First-principles data

1. titanium zinc silicide TiZn₂Si (space group P4/mmm), ε_biax = -1% in the (001) plane: DFT (PBEsol) cell volume per atom 13.6 A^3/atom
2. AsNi₂GaO₆ (space group R3): CAM-B3LYP calculated minimum direct energy gap 6.283 eV, maximum local spin moment 1.702 Bohr magnetons
3. RhPS4 (space group P-1): r2SCAN+rVV10 electron effective mass m_n* (density of states) 2.3 m_0, N_c at 300 K 8.9e+19 cm⁻³, CB1–CB2 separation 0.09 eV, effective mass of holes 1.6 m_0, DOS effective mass m*_DOS (holes) 4.3 m_0, VB effective density of states at 300 K 2.2e+20 cm⁻³
4. 4H-SiC (space group P63mc), Re on C's site, site 2a at 0 0 0.19: r2SCAN with HSE06 band edges (remark: further charges may be stable) charge-state transition level (0/-1) referenced to the VBM 2.54 eV, charge-state transition level (0/-1) under the CBM 0.60 eV
5. Y3ScPd2 (space group Immm): r2SCAN meta-GGA mean net atomic charge of Y from Bader analysis 1.27 e, mean net atomic charge of Sc from Bader analysis 1.10 e, mean net atomic charge of Pd from Bader analysis -2.45 e
6. intermetallic CoInSn₂ (space group Cmcm): r2SCAN meta-GGA max. atomic moment 0.89 Bohr magnetons, saturation magnetization 0.00 T, absolute value of the spin polarization at E_F 0.00 %, lowest energy among non-FM spin configurations, referenced to FM -20 meV per magnetic atom
7. cubic KNbO₃, external pressure of 8 GPa: WC cell volume per atom 12.2 A^3/atom; vs measured: KNbO3 (P4mm) at ambient pressure: volume = 12.98 Å³/atom (diffraction)
8. ScSbN (space group P3m1): r2SCAN+rVV10 magnetization M 0.00 Bohr magnetons per atom
9. CdZnSeTe (space group I2₁2₁2₁), Bi atom occupying a Se lattice site (Bi_Se) (site 2 of 2), 1 in every 8 substituted: r2SCAN+D4 calculated largest E_g near the Fermi energy 0.418 eV, calculated energy of the lowest unoccupied state relative to the highest occupied state 0.000 eV
10. C11H14ClN3O2S (space group P-1): r2SCAN+rVV10 valence-band hole effective mass at an angle of 4° to a 1.9 m_0, hole effective mass m_h* at 12° from the b* axis 7.7 m_0
11. indium tin telluride In₂SnTe (space group I4̄2d), start: HSE06: GW (G0W0@HSE06) calculated band gap 0.23 eV
12. intermetallic WCr₃ (space group Cmcm): r2SCAN meta-GGA magnetic moment on the tungsten atom -0.70 Bohr magnetons